First-principles data

We ran DFT (PBE) on B2 LaTl and found that its formation energy per atom is -0.42 eV per atom. We ran r2SCAN+rVV10 on Tl4CdTe3 in Iba2 and found that its calculated density is 8.41 g cm⁻³ and its crystal binding energy relative to isolated atoms is 2.64 eV per atom. We ran DFT (PBEsol) on rhombohedral potassium niobate (+1% uniaxial strain along [0001]) and found that its calculated energy gap is 2.18 eV. We ran r2SCAN+rVV10 on ZnSiAs2 in P-42c and found that its calculated density is 4.76 g cm⁻³ and its crystal binding energy relative to isolated atoms is 3.40 eV per atom. Experiment gives ZnSiAs2 (chalcopyrite, I-42d) a density of 4.7 g/cm³. We ran DFT (PBEsol) on OsO2 in P42/mnm (+2% biaxial strain in the (001) plane) and found that its electronic DOS in a window of about ±0.2 eV centered on the Fermi energy is 0.577 states/eV per atom, its polarization-averaged intraband plasma energy is 3.439 eV, its Drude plasma frequency for light polarized in the basal plane is 3.388 eV, its ħω_p,c is 3.537 eV, its orientationally averaged ρλ figure of merit is 13.02 10⁻¹⁶ Ω m² and its ρλ figure of merit for basal-plane transport is 13.71 10⁻¹⁶ Ω m². We ran WC on L10 CuPd in P4/mmm (remark: doubtful: it includes the strain energy of another functional's geometry) and found that its mixing energy relative to Pd and Cu in the Fm-3m structure is -111.3 meV atom⁻¹. We ran PBE+D3(BJ) on a 2D sheet of manganese bismuth indium telluride (MnBiInTe4) in R3m (1 layer) and found that its cleavage energy Ecl is 0.46 J/m2. When gallium fluoride in R-3c (temperature: 300) is calculated with Boltzmann equation in PET-MAD, on a structure that the potential relaxed and DFT didn't, the off-diagonal fraction κOD/κL at 300 K (phonon Boltzmann transport, MLFF) is 4 %, the relative contribution of four-phonon processes to the scattering of heat-carrying modes at 300 K, from the Boltzmann transport equation with a machine-learned potential is 8 % and the phonon mean free path at 50% cumulative lattice thermal conductivity at 300 K (BTE, machine-learning potential) is 21.3 nm. We ran PET-MAD-S 1.6 (machine-learned potential) on Nb2MoRu in P4/mmm and found that its cell volume per atom is 16.3 Å³/atom. We ran r2SCAN+rVV10 on cesium iron telluride (CsFeTe2) in I-4m2 and found that its calculated density is 5.26 g cm⁻³, its decomposition energy (negative if stable) is 80 meV atom⁻¹ and its crystal binding energy relative to isolated atoms is 3.26 eV per atom. When sodium copper selenide (NaCu2Se2) in C2/m is calculated with r2SCAN+rVV10, the calculated density is 4.92 g cm⁻³, the crystal binding energy relative to isolated atoms is 3.45 eV per atom and the density of states at the Fermi level is 0.33 per eV per atom. When SbSiSe3 in R-3 is calculated with rev-vdW-DF2, the formation energy per atom is -0.32 eV per atom. When lanthanum hexaboride in Pm-3m (-2.4% biaxial strain in the (001) plane) is calculated with r2SCAN meta-GGA, the electronic DOS in a window of about ±0.2 eV centered on the Fermi energy is 0.118 states/eV per atom, the strain energy Es is 19.89 meV atom⁻¹ and the half-trace of the in-plane stress tensor (compression negative) is -13.71 GPa. We ran PBE+rVV10L on Sc2AlN3 in P-3m1 and found that its cell volume per atom is 10.4 Å³/atom. We ran r2SCAN meta-GGA on MgMoO4 in I41/amd and found that its total magnetic moment per atom is 0.00 μB per atom. We ran EAM (force field) on B2 MgAu (-2.4% uniaxial strain along [001], other dimensions held) (remark: without LO-TO splitting) and found that its highest phonon wavenumber at q = 0 (without LO–TO splitting) is 271 cm⁻¹. When δ-hafnium nitride (+1.6% uniaxial strain along [110]) is calculated with DFT (PBEsol), the cell volume per atom is 11.5 Å³/atom. Measurements on unstrained HfN (Fm-3m) find a volume of 11.53 Å³/atom (diffraction). When the Os-Hf-Sn compound Os2HfSn in Fm-3m is calculated with HSE06 hybrid DFT, the calculated energy gap is 1.04 eV. When the Y-Ir-Al compound YIr2Al in R-3m is calculated with DFT (PBEsol), the lowest optical phonon frequency at Γ is 60 cm⁻¹ and the maximum phonon frequency ω_max at the Gamma point (no NAC) is 433 cm⁻¹. We ran PET-OMAD-S (machine-learned potential) on GaSbBP3 in P3m1 and found that its formation energy per atom is 0.08 eV per atom. When rhenium ruthenium boride (Re2RuB2) in I4/mmm (no spin) is calculated with r2SCAN meta-GGA, the calculated density is 14.30 g cm⁻³, the crystal binding energy relative to isolated atoms is 6.40 eV per atom and the density of states at the Fermi level is 0.47 per eV per atom. When CaZn(SeCN)4 in P1 (wavelength: 1064) is calculated with crystal optics for second-harmonic generation (r2SCAN's bands, shifted to HSE06's gap), the walk-off angle ρ for the best phase-matched direction at 1064 nm is 7.5 °, the refractive-index anisotropy at 1064 nm is 0.271 and the shortest wavelength generated by phase-matched frequency doubling is 311 nm. When sodium barium copper arsenide (NaBa2Cu3As3) in P-62m is calculated with r2SCAN meta-GGA, the cell volume per atom is 23.9 Å³/atom. We ran AM05 on cubic zinc sulfide (+1% uniaxial strain along [111]) and found that its strain energy Es is 0.644 meV atom⁻¹ and its uniaxial stress (tension positive) is 1.010 GPa.